Computed values

## tetragonal KCrOF2 (space group P4/mmm, no. 123)
DFT-PBE results
heat of formation: -2.31 eV per atom

## ReTeS (space group F-43m)
r²SCAN+rVV10 results
G: 51 GPa
elastic modulus (E): 128 GPa

## orthorhombic CaCu2 (space group Imma, no. 74)
rev-vdW-DF2 results
magnetic moment per atom: 0.00 μ_B/atom

## trigonal K3Nb3O6(BO3)2 (space group P31m, no. 157)
hybrid DFT (HSE06) results
computed electronic band gap: 3.82 eV

## tetragonal calcium dicarbide, uniaxially strained by +1.5% along [110]
PBEsol+D3 results
computed E_g^dir: 2.042 eV

## monoclinic H5IO3 (space group P21, no. 4)
r²SCAN+D4 results
heat of formation: -0.88 eV per atom

## tetragonal Nb4CoSi (space group P4/mcc, no. 124)
anisotropic Eliashberg theory in r²SCAN results
r2SCAN superconducting critical temperature from the anisotropic Eliashberg equations: 6.4 K
observed: superconducting temperature = 6 K

## CrFePtNi (space group P4mm), on the lattice of MoFePtNi
DFT-PBE results
mean NN distance: 2.617 Å
⟨d_NN⟩ (Cr site, 12-fold coordination): 2.653 Å

## L12 hafnium trialuminide (space group Pm-3m, no. 221)
DFT-PBEsol results
V/N: 16.7 Å3/atom

## tetragonal molybdenum monophosphide (MoP) (space group I41md, no. 109), using the TaP cell parameters
DFT-PBEsol results
remark: without LO-TO splitting
highest optical phonon frequency at Γ: 397 cm^-1
observed: unstrained MoP (P-6m2): highest zone-centre phonon = 409 cm⁻¹ (single crystal, Raman at room temperature)

## orthorhombic KMnFeS3 (space group C2221, no. 20)
DFT (r2SCAN) results
V/N: 23.9 Å3/atom

## zinc monoxide (ZnO), under biaxial strain of -1.5% in the (0001) plane
GW (G0W0@PBE) results
computed electronic band gap: 2.02 eV
observed: unstrained ZnO (P63mc): band gap = 3.2 eV (300 K)

## YNiSi2 (space group Cmcm)
DFT-PBEsol results
V/N: 16.0 Å3/atom

## CuAu-ordered InGaP2 (space group P-4m2), -1.5% biaxial strain in the (001) plane
HSE06@PBE results
computed E_g^dir: 1.841 eV
observed: unstrained Ga0.5In0.5P (alloy, F-43m): band gap = 1.9 eV (298 K, direct, random alloy (disordered Ga/In))

## tetragonal BaPtHg(001) (space group P4/nmm, no. 129)
DFT (r2SCAN) results
surface energy γ: 0.42 J/m2

## monoclinic gold dioxide (AuO2) (space group P2/m, no. 10)
DFT (r2SCAN) results
magnetic moment per atom: 0.00 μ_B/atom

## LiAlO2 (space group P2/m)
DFT (r2SCAN) results
heat of formation: -2.92 eV per atom
observed: LiAlO2 (phase not stated): formation enthalpy = -1188.7 kJ/mol (298 K)

## monoclinic NbO2(ClO2) (space group Pc, no. 7)
r²SCAN+rVV10 results
crystallographic density D_x: 3.64 g/cm³
decomposition energy (negative if stable): 227 meV atom⁻¹
cohesive energy: 4.78 eV per atom

## cubic KNa2Sb (space group Fm-3m, no. 225)
DFT-PBE results
crystallographic density D_x: 2.90 g/cm³
decomposition energy (negative if stable): 5 meV atom⁻¹
cohesive energy: 1.87 eV per atom

## YCu (space group Pm-3m)
DFT-PBEsol results
lattice parameter a: 3.416 Å
crystallographic density D_x: 6.349 g/cm³
mean NN distance: 2.959 Å
observed: a = 3.476 Å

## cubic Zr4CN3 (space group Pm-3m, no. 221)
DFT-PBEsol results
compression modulus: 262 GPa

## B1 silver monochloride
DFT (LDA) results
effective mass of electrons: 0.25 m_e
observed: electron mass = 0.43 m_e

## trigonal GeSi3As (space group P-3m1, no. 164)
r²SCAN+rVV10 results
V/N: 21.5 Å3/atom

## monoclinic InScTe3 (space group Cm, no. 8), two-dimensional (2D) nanosheet, layer count 3
PBE+D3(BJ) results
cleaving energy: 0.46 J/m2